First-principles data

[DFT-r2SCAN] L21 Fe2VSn: ZPE-induced relative change in equilibrium volume = 0.53 % of volume, volume V at T = 300 K = 13.93 Å^3/atom, theoretical density at a temperature of 300 K = 8.38 g/cm³, static bulk modulus = 148 GPa, bulk modulus of elasticity at 0 K = 145 GPa, bulk modulus of elasticity at 300 K = 140 GPa [experiment: volume 13.23 Å³/atom (diffraction)]
[DFT-r2SCAN] Zr2Co2In in P4/mbm: ZPE-induced relative change in equilibrium volume = 0.33 % of volume, volume V at T = 300 K = 17.60 Å^3/atom, theoretical density at a temperature of 300 K = 7.83 g/cm³, static bulk modulus = 123 GPa, bulk modulus of elasticity at 0 K = 121 GPa, bulk modulus of elasticity at 300 K = 119 GPa